{"formula": "Y2Hf2O5Se2", "sg": "I4/mmm, #139", "case": "Se vacancy (VSe)", "xc": "r²SCAN with HSE06 band edges", "remark": "further charges may be stable", "transition level above valence band (+2/+1) [eV]": 1.48, "transition level below conduction band (+2/+1) [eV]": 1.62, "transition level above valence band (+1/0) [eV]": 2.11, "transition level below conduction band (+1/0) [eV]": 0.99}
{"formula": "langasite-type Ca3Al3NbSi2O14", "case": "H interstitial (H(i)), growth conditions giving the lowest defect formation energy", "xc": "r²SCAN with HSE06 band edges", "formation energy with Fermi level in mid gap [eV]": 0.37}
{"formula": "YCdIO6", "sg": "P-31c", "xc": "r²SCAN", "electron mass (in the ab plane) [m_e]": 0.43, "electron mass (along c) [m_e]": 0.42}
{"formula": "RbGa3S5", "sg": "P21/c, #14", "xc": "r²SCAN+rVV10", "shear modulus [GPa]": 11.7, "Young's modulus [GPa]": 29.9, "Poisson ratio": 0.28, "density [g/cm³]": 3.40, "hydrostatic bulk modulus [GPa]": 20.6, "universal anisotropy index": 3.7}
{"formula": "cubic CdS(110)/K2SiF6(110) interface", "xc": "r²SCAN+rVV10 with HSE06 band edges", "valence offset (film less substrate) [eV]": 4.44, "conduction offset (film less substrate) [eV]": -3.65}
{"formula": "PbCdSnSe3", "sg": "P3m1, #156", "case": "fixed PbCdSnS3 cell", "xc": "r²SCAN+SOC", "density of states within about 0.2 eV of the Fermi level [states/eV per atom]": 0.018}
{"formula": "PtS", "sg": "P42/mmc, #131", "xc": "B3LYP", "calculated band gap [eV]": 1.91, "measured": "band gap = 0.64 eV (thermal gap)"}
{"formula": "K2NaSbSe4", "sg": "I-42m, #121", "xc": "r²SCAN+rVV10", "mean Bader charge (K) [e]": 0.81, "mean Bader charge (Na) [e]": 0.85, "mean Bader charge (Sb) [e]": 1.17, "mean Bader charge (Se) [e]": -0.91}
{"formula": "scheelite-type CaMoO4", "sg": "I41/a, #88", "case": "uniaxial [001] strain of -1%", "xc": "r²SCAN+rVV10", "volume [Å³ per atom]": 12.7, "measured": "unstrained CaMoO4 (I41/a): volume = 12.99 Å³/atom (298 K, diffraction)"}
{"formula": "NiSn2", "sg": "Fm-3m, #225", "xc": "r²SCAN", "formation energy [eV per atom]": -0.13}
{"formula": "VNiSi", "sg": "Pnma, #62", "xc": "r²SCAN + spin-orbit coupling", "orbital moments (spins along b, Ni) [μB]": 0.004, "orbital moments (spins along a, V) [μB]": -0.008, "orbital moments (spins along a, Ni) [μB]": 0.001}
{"formula": "M'-LuTaO4", "xc": "r²SCAN", "cohesive energy with spin-orbit coupling [eV/atom]": 7.36}